{"compound": "Ba2Cd2O2TeSe", "space_group": "P3m1", "system": "at 300 K", "method": "r2SCAN+rVV10", "frequency below which heat is carried (50%) [cm-1]": 39, "frequency below which heat is carried (90%) [cm-1]": 108}
{"compound": "SnV₃S₆", "space_group": "#193", "method": "HSE06", "theoretical least direct gap [eV]": 0.51}
{"compound": "AcTiO₃", "space_group": "#62", "method": "r2SCAN+U", "volume [Å³ per atom]": 13.2}
{"compound": "cubic cesium sodium iron chloride", "system": "[001]–[110] shear strain: +2.25%", "method": "PBEsol+U", "largest spin moment on one atom [μB]": 4.148, "experiment": "unstrained Cs2NaFeCl6 (Fm-3m): ordered moment = 3.4 μB (for Fe, 1.5 K, neutron powder diffraction)"}
{"compound": "MnMoSe4", "space_group": "Cm", "method": "r2SCAN + SOC", "orbital moments (spins along b, Mn) [μB]": 0.021, "orbital moments (spins along b, Mo) [μB]": -0.018, "orbital moments (spins along [−0.40 0 1], Mn) [μB]": 0.030, "orbital moments (spins along [−0.40 0 1], Mo) [μB]": -0.019}
{"compound": "TiRhAg2", "space_group": "I4/mmm", "method": "PET-OMat-S (machine-learned potential)", "lowest optical phonon at the zone centre (negative if imaginary) [cm⁻¹]": 87.29}
{"compound": "CaZr₂O₅", "space_group": "#63", "method": "r2SCAN", "formation energy [eV per atom]": -3.63}
{"compound": "Pd₇Se₂", "space_group": "#14", "method": "r2SCAN", "mean phonon frequency (Pd) [cm-1]": 113, "mean phonon frequency (Se) [cm-1]": 157}
{"compound": "LaRh₂GaAs", "space_group": "#129", "method": "r2SCAN", "quadrupole coupling size (Ga) [MHz]": 8.95, "highest NQR line (Ga) [MHz]": 4.48, "field gradient Vzz (As) [×10²¹ V/m²]": -3.05, "field gradient's asymmetry (As)": 0.00, "quadrupole coupling size (As) [MHz]": 22.9, "highest NQR line (As) [MHz]": 11.5}
{"compound": "Hg₄Te₃Se", "space_group": "#31", "system": "hole carriers", "method": "r2SCAN + SOC", "remark": "The undoped crystal's own electrons and holes change the coefficient by 10 μV/K or more up to 10¹⁹ per cm³ at 300 K, up to 10²⁰ at 600 K and up to 10²⁰ at 900 K, and the second set's often at heavier doping and lower temperature too. Those values, of which some even have their sign reversed, hang on the gap, and on giving electrons and holes the same relaxation time. r2SCAN usually makes a gap too narrow. HSE06 gives these bands no gap", "Seebeck coefficient at 900 K (doping 1e+18 per cm³) [μV/K]": -63, "Seebeck coefficient at 900 K (doping 1e+19 per cm³) [μV/K]": -35, "Seebeck coefficient at 900 K (doping 1e+20 per cm³) [μV/K]": 147, "Seebeck coefficient at 900 K (doping 1e+21 per cm³) [μV/K]": 75}
{"compound": "Ag2IrBr6", "space_group": "R-3", "method": "HSE06+D3(BJ)", "density of states within about 0.2 eV of the Fermi level [states/eV per atom]": 0.730}
{"compound": "NiAgSn8", "space_group": "C222", "method": "PET-OMat-S (machine-learned potential)", "shear modulus (Hill average) [GPa]": 12.30, "Young's modulus (Hill average) [GPa]": 33.81, "Poisson's ratio (Hill average)": 0.374, "longitudinal speed of sound in a polycrystal [km/s]": 2.875, "transverse speed of sound in a polycrystal [km/s]": 1.291, "elastic Debye temperature [K]": 148.1}
{"compound": "LuWN₃", "space_group": "#161", "method": "PBEsol", "lowest optical phonon at the zone centre (negative if imaginary) [cm⁻¹]": 107.8, "mean electronic relative permittivity": 13.02, "long-wavelength refractive index (mean over directions)": 3.608}
{"compound": "beta-Ga2O3", "space_group": "C2/m", "system": "Hf on Ga's site next to Mg on Ga's site", "method": "HSE06", "net spin moment (charge +1) [μB]": 1, "net spin moment (charge 0) [μB]": 0}
{"compound": "Y3Ag2Al7", "space_group": "R-3m", "method": "r2SCAN", "reflectance (450 nm) [%]": 59, "reflectance (550 nm) [%]": 58, "reflectance (633 nm) [%]": 59, "reflectance (650 nm) [%]": 59}
{"compound": "BSe", "space_group": "R3m", "method": "r2SCAN+rVV10", "nearest neighbours (B–B) [Å]": 1.71, "nearest neighbours (B–Se) [Å]": 2.09}
{"compound": "CoGa₃", "space_group": "#63", "method": "r2SCAN", "interband ε2 (0.5 eV)": 23, "interband ε2 (0.75 eV)": 40, "interband ε2 (1 eV)": 33, "interband ε2 (1.25 eV)": 34, "interband ε2 (1.5 eV)": 28, "interband ε2 (2 eV)": 39}
{"compound": "junction between Al₀.₆₈₇₅In₀.₃₁₂₅As and InP on a (001) InP substrate", "method": "HSE06 + SOC", "electron barrier from the first layer into the second [eV]": -0.489, "hole barrier from the first layer into the second [eV]": 0.164, "theoretical first layer's gap [eV]": 1.709, "theoretical second layer's gap [eV]": 1.384}
{"compound": "SrCaSn", "space_group": "#62", "method": "r2SCAN", "volume [Å³ per atom]": 35.0, "experiment": "volume = 35.12 Å³/atom (diffraction)"}
{"compound": "Ta2Co", "space_group": "I4/mcm", "system": "Na substituting for Ta, 1 in 16", "method": "WC", "remark": "doubtful: it includes the strain energy of another functional's geometry", "substitution energy [eV]": 3.89}
{"compound": "scandium digermanate", "space_group": "#2", "method": "r2SCAN", "shear modulus [GPa]": 42, "Young's modulus [GPa]": 106}
{"compound": "Y2Fe3Si5", "space_group": "P4/mnc", "method": "r2SCAN", "bulk modulus [GPa]": 140}
{"compound": "CoIr₄ (100)", "space_group": "#87", "system": "top layer half a plane of Co, then Ir", "method": "r2SCAN", "outer atoms move out from slab middle (Co) [Å]": -0.17}
{"compound": "Ag₂TeSe", "space_group": "#8", "method": "r2SCAN+rVV10", "mean interband ε2 from 800 to 2500 nm": 6.1}
{"compound": "Pd₃CuZn₅", "space_group": "#107", "method": "r2SCAN", "formation energy [eV per atom]": -0.41}
{"compound": "Ba2AgIn3Ga4", "space_group": "P-4m2", "method": "r2SCAN", "width of hyperbolic range [eV]": 0.00, "mean interband ε2 from 800 to 2500 nm": 30}
{"compound": "Ba₂LaTaO₆", "space_group": "#148", "method": "AM05", "theoretical band gap [eV]": 3.70}
{"compound": "Ca₂Ag₃Ge₂", "space_group": "#12", "method": "r2SCAN", "theoretical band gap [eV]": 0.00}
{"compound": "In₄PAs₃", "space_group": "#115", "method": "HSE06", "theoretical smallest direct gap [eV]": 0.622}
{"compound": "BaScGe", "space_group": "#129", "method": "r2SCAN", "remark": "metallic, and in good metals electrons carry most of the heat", "bulk over shear modulus": 2.09, "longitudinal sound speed [km/s]": 3.63, "transverse sound speed [km/s]": 1.96, "mean sound speed [km/s]": 2.19, "Debye temperature [K]": 210, "minimum lattice thermal conductivity [W/(m K)]": 0.44}
{"compound": "alpha-aluminum(III) oxide", "system": "lanthanum-for-aluminum substitution complexed with a zinc-for-aluminum substitution (La(Al)–Zn(Al))", "method": "HSE06", "binding energy (positive if they attract) (La_Al(+1) + Zn_Al(0) → La_Al–Zn_Al(+1)) [eV]": 0.66, "binding energy (positive if they attract) (La_Al(0) + Zn_Al(0) → La_Al–Zn_Al(0)) [eV]": 0.75, "binding energy (positive if they attract) (La_Al(0) + Zn_Al(-1) → La_Al–Zn_Al(-1)) [eV]": 0.11}
{"compound": "Zr₄Ru₅Al", "space_group": "#123", "method": "r2SCAN", "resistivity times mean free path along worst axis [×10⁻¹⁶ Ω m²]": 33.2}